compound & space group & case & method & remark & result & experiment \\
\hline
Zn4Be3Si3O12S & P-43n & - & r2SCAN & signs depend on the cell's orientation & electronic contribution to the electro-optic coefficient r41 -0.08 pm/V & - \\
SrAg3F12 & R-3c & - & r2SCAN & - & unscreened plasma frequency 0.53 eV; r.m.s. Fermi speed 0.52 ×10⁵ m/s; resistivity–mean free path product (ρλ) 99.3 ×10⁻¹⁶ Ω m²; min. plasma freq. 0.28 eV; ħω_p (max) 0.84 eV; figure of merit ρλ along the optimal transport axis 42.6 ×10⁻¹⁶ Ω m² & - \\
Ag3NbS4 & P-43m & Ti on Nb's site & r2SCAN+rVV10 with HSE06 band edges & further charges may be stable & acceptor ionization energy (-1/0) 0.38 eV; Ec − ε(-1/0) 2.18 eV & - \\
Rb2LaDyS4 & P2/m & - & r2SCAN+rVV10 & - & distance between the nearest dysprosium and sulfur atoms 2.77 angstrom; distance between the nearest lanthanum and sulfur atoms 2.88 angstrom; distance between the nearest rubidium and sulfur atoms 3.29 angstrom & - \\
magnesium telluride & R3m & biaxial ε∥ = -0.5%, (0001) plane & PBEsol & - & calculated smallest valence-to-conduction band gap at the same k-point 2.386 eV & unstrained MgTe (F-43m): band gap = 3.67 eV (2 K) \\
double perovskite Ca2NiWO6 & - & - & r2SCAN+U & - & rigidity modulus 79.2 GPa; Young's modulus E 204 GPa; Poisson's ratio 0.29; density ρ 6.05 g/cc; K 160 GPa; universal anisotropy factor AU 0.08 & - \\
Mg2Cu2Zn & Immm & - & r2SCAN & - & width of the hyperbolic region 0.00 eV; average interband dielectric loss factor ε″ over the 800–2500 nm band 34 & - \\
Ag3Zn2Al3 & P-1 & - & r2SCAN & - & elastic stiffness C11 178 GPa; elastic stiffness C12 79.7 GPa; elastic stiffness C13 54.9 GPa; elastic stiffness C22 126 GPa; elastic stiffness C23 91.2 GPa; elastic stiffness C33 119 GPa & - \\
KCd2AlTe4 & I-42m & - & r2SCAN+rVV10 & - & frequency of the lowest Γ-point optical mode 24 1/cm; highest phonon frequency 340 1/cm & - \\
cubic LaSe (100) deposited on tetragonal CdSnAs2 (100) & - & - & r2SCAN+rVV10 & - & shortest nearest-neighbor distance across the interface 3.01 angstrom; interface dipole potential step ΔV -1.94 eV & - \\
LaCoF7 & P21/c & - & r2SCAN+U & - & bulk elastic modulus 43 GPa & - \\
SrPuO2(TeO3)2 & C2/m & - & r2SCAN+rVV10 & - & ⟨q_Bader⟩(Sr) 1.69 e; ⟨q_Bader⟩(Pu) 2.74 e; ⟨q_Bader⟩(Te) 2.37 e; ⟨q_Bader⟩(O) -1.14 e & - \\